Simulation summary

Within r²SCAN+rVV10, orthorhombic Ba2RhAs (Amm2) is found to have a lightness (L*) of 73, a CIELAB red-green coordinate a* of -3, a b* of 4 and a colour coordinate C* (CIELAB) of 5.
Within r2SCAN, rhombohedral Ni2AuGe4 (R-3m) is found to have an imaginary dielectric function ε2 (interband only) at 0.5 eV of 63, an imaginary dielectric function ε2 (interband only) at 0.75 eV of 41, an imaginary dielectric function ε2 (interband only) at 1 eV of 28, an imaginary dielectric function ε2 (interband only) at 1.25 eV of 30, an imaginary dielectric function ε2 (interband only) at 1.5 eV of 30 and an imaginary dielectric function ε2 (interband only) at 2 eV of 24.
L21 MnCo2Ge was studied in HSE06, where its computed band gap equals 0.00 eV. As measured, it has a band gap of 0 eV (L21 Heusler, metallic, no gap).
Within r2SCAN, tetragonal In3AlS6 (I4_1/amd) is found to have a volumetric mass density of 4.15 g cm⁻³ and a cohesive energy (E_coh) of 3.72 eV atom⁻¹.